DFT results

Al5As2Sb3 (I-4m2), -2% biaxial strain in the (001) plane by DFT (PBEsol) → volume 26.1 Å³/atom
Dy₂Hg₃ (P2₁/m) by DFT (r2SCAN) → volume 24.5 Å³/atom
Ti₄C₃Bi (R3̄m) by DFT (r2SCAN) → volume 13.1 Å³/atom
CoInSi (P2₁/m) by PET-OMat-S (machine-learned potential) → volume 15.8 Å³/atom
Ru8Co (I4/mmm) by PET-OMat-S (machine-learned potential) → volume 13.9 Å³/atom
Ti₂WCu (Fm3̄m) by DFT (r2SCAN) → volume 15.0 Å³/atom
Hf₃Ti₃GaSb₂ (P6̄2m) by DFT (r2SCAN) → volume 19.4 Å³/atom
Pd₃Al₂GaO₆ (C2/m) by DFT (PBEsol) → volume 10.6 Å³/atom
Ni₂TiIn (Fm3̄m) by LAK → volume 14.7 Å³/atom
Zn₃BeTe₄ (P4̄3m) by r²SCAN+rVV10 → volume 26.6 Å³/atom
Pd₂GeSi (Fm3̄m) by DFT (PBEsol) → volume 14.5 Å³/atom
VGaO2 (R-3m) by DFT (PBEsol) → volume 10.8 Å³/atom
CaAs₂O₆ (P3̄1m) by PET-OMat-S (machine-learned potential) → volume 12.0 Å³/atom
Fe2Rh4ZnGa (P4/mmm) by DFT (r2SCAN) → volume 13.3 Å³/atom
Cd₆Zn₂SSe₇ (P3m1), ε_biax = +3% in the (0001) plane by MACE-MPA-0 (machine-learned potential) → volume 29.1 Å³/atom
CaHfTiPt2 (I-4m2) by DFT (r2SCAN) → volume 21.4 Å³/atom
La₈Rh₂C (C2/m) by DFT (r2SCAN) → volume 31.0 Å³/atom
YAg2Al2 (Fmmm) by hybrid DFT (HSE06) → volume 20.2 Å³/atom
Zr₂RhGe₂ (C2/m) by DFT (r2SCAN) → volume 17.7 Å³/atom
SrPb₅Te₆ (C2/m) by DFT (r2SCAN) → volume 35.5 Å³/atom
InAlO (R3̄m) by DFT (r2SCAN) → volume 16.5 Å³/atom
AgAuF₂ (R3̄m) by DFT (r2SCAN) → volume 15.3 Å³/atom
ScNiGa (Pnma) by DFT (r2SCAN) → volume 15.5 Å³/atom
Hf₂CoCuSn₂ (P4̄m2) by DFT (r2SCAN) → volume 19.0 Å³/atom
Cs₃FeI₄F (Cm) by r²SCAN+U → volume 45.0 Å³/atom
Nb₂WSiGe₅ (C2) by DFT (r2SCAN) → volume 15.5 Å³/atom
YIrSi₂ (Cmcm) by DFT (r2SCAN) → volume 17.9 Å³/atom
Ba₃Mg₃In₂Ga (P6̄2m) by hybrid DFT (HSE06) → volume 32.9 Å³/atom
Mo₂WSe₆ (Cm), 1.5 GPa by rVV10 → volume 20.7 Å³/atom
zinc-blende CdTe (F4̄3m) by DFT (r2SCAN) → volume 35.3 Å³/atom [experiment: volume = 34.01 Å³/atom (diffraction)]
Y6As5Te (C2/m) by r²SCAN+rVV10 → volume 25.1 Å³/atom
Ni9ZnP2 (P4/mmm) by DFT (r2SCAN) → volume 10.5 Å³/atom